DFT results

## Nb10SrSiO19 (P63, hexagonal)
r²SCAN results
energy above hull: 0.0 meV/atom
cohesive energy: 6.79 eV/atom
density: 5.95 g/cm³

## cattiite (Mg3(PO4)2·22H2O)
r²SCAN+rVV10 results
energy above hull: 2 meV/atom
cohesive energy: 3.92 eV/atom
density: 1.72 g/cm³
expt.: density = 1640 kg/m³ (288 K)

## SrBiBF10 (P21/c, monoclinic)
r²SCAN results
energy above hull: 0.0 meV/atom
cohesive energy: 4.39 eV/atom
density: 4.24 g/cm³
formation energy with spin-orbit coupling: -2.881 eV/atom

## PaFeBiO6 (Cmm2, orthorhombic)
r²SCAN+U results
energy above hull: 129 meV/atom
density: 7.94 g/cm³
formation energy with spin-orbit coupling: -2.264 eV/atom

## InBa3P3 (Pnma, orthorhombic)
r²SCAN+rVV10 results
energy above hull: 0.0 meV/atom
cohesive energy: 4.01 eV/atom
density: 4.71 g/cm³

## HgErCsS3 (Cmcm, orthorhombic)
r²SCAN+rVV10 results
remark: 4f levels left out
energy above hull: 16 meV/atom
density: 5.98 g/cm³
formation energy with spin-orbit coupling: -1.528 eV/atom

## Na2BeSi2O6 (Fdd2)
r²SCAN results
energy above hull: 0.0 meV/atom
cohesive energy: 5.74 eV/atom
density: 2.71 g/cm³
expt.: density = 2.662 g/cm³ (chkalovite)

## Mg4Sb2O9 (P-1)
r²SCAN results
energy above hull: 15 meV/atom
cohesive energy: 4.86 eV/atom
density: 4.94 g/cm³
formation energy with spin-orbit coupling: -2.355 eV/atom

## Hg2ZnS3 (Cmc21)
r²SCAN results
energy above hull: 27 meV/atom
cohesive energy: 2.34 eV/atom
density: 6.59 g/cm³
formation energy with spin-orbit coupling: -0.470 eV/atom

## RbICl2 (R-3m)
r²SCAN+rVV10 results
energy above hull: 22 meV/atom
cohesive energy: 2.54 eV/atom
density: 3.67 g/cm³
formation energy with spin-orbit coupling: -1.314 eV/atom
expt.: RbICl2 (Pnma): formation enthalpy = -491.3 kJ/mol (powder, reaction calorimetry with aqueous silver nitrate)

## Ac2ONI (I-4m2, tetragonal)
r²SCAN+rVV10 results
energy above hull: 0.0 meV/atom
cohesive energy: 5.81 eV/atom
density: 7.70 g/cm³
formation energy with spin-orbit coupling: -2.445 eV/atom

## NpAcCs2Se4 (P2/m, monoclinic)
r²SCAN+rVV10 results
energy above hull: 10 meV/atom
cohesive energy: 4.58 eV/atom
density: 6.01 g/cm³
formation energy with spin-orbit coupling: -1.914 eV/atom

## Al3O3N (Pnma, orthorhombic)
r²SCAN results
energy above hull: 54 meV/atom
cohesive energy: 6.22 eV/atom
density: 3.74 g/cm³
expt.: Al3O3N (cubic, Fd-3m): density = 3.78 g/cm³ (calculated from lattice parameter)

## Ga2TeSe2 (Cc)
r²SCAN+rVV10 results
energy above hull: 26 meV/atom
cohesive energy: 3.37 eV/atom
density: 5.16 g/cm³
formation energy with spin-orbit coupling: -0.570 eV/atom

## CsRb(SeH)2 (Pm)
r²SCAN+rVV10 results
energy above hull: 34 meV/atom
cohesive energy: 2.78 eV/atom
density: 3.44 g/cm³

## ScY3K4Se8 (R-3m, rhombohedral)
r²SCAN+rVV10 results
energy above hull: 7 meV/atom
cohesive energy: 4.67 eV/atom
density: 4.10 g/cm³

## C4H6MnO6 (P212121, orthorhombic)
r²SCAN+U+rVV10 results
energy above hull: 117 meV/atom
density: 2.15 g/cm³

## FeMg3La4 (P4/mmm, tetragonal)
r²SCAN results
energy above hull: 109 meV/atom
cohesive energy: 3.18 eV/atom
density: 4.76 g/cm³

## Cu2Sm2Ba4O9 (P-4n2, tetragonal)
r²SCAN results
remark: 4f levels left out
energy above hull: 0.0 meV/atom
density: 6.81 g/cm³
net moment without 4f moments: 0.00 μB per formula unit

## C10H6Br6HgN2 (C2/m, monoclinic)
r²SCAN+rVV10 results
energy above hull: 281 meV/atom
cohesive energy: 4.42 eV/atom
density: 3.47 g/cm³
formation energy with spin-orbit coupling: -0.005 eV/atom

## N2H7PO4 (P212121, orthorhombic)
r²SCAN+rVV10 results
energy above hull: 106 meV/atom
cohesive energy: 3.98 eV/atom
density: 1.92 g/cm³

## ZnRbO (Immm, orthorhombic)
r²SCAN+rVV10 results
energy above hull: 53 meV/atom
cohesive energy: 2.98 eV/atom
density: 3.79 g/cm³

## C13H8AgF3N2O3S2 (P-1, triclinic)
r²SCAN+rVV10 results
energy above hull: 294 meV/atom
cohesive energy: 5.02 eV/atom
density: 2.19 g/cm³

## Rb2GaB5O10·4H2O (C2221, orthorhombic)
r²SCAN results
energy above hull: 13 meV/atom
cohesive energy: 5.05 eV/atom
density: 2.53 g/cm³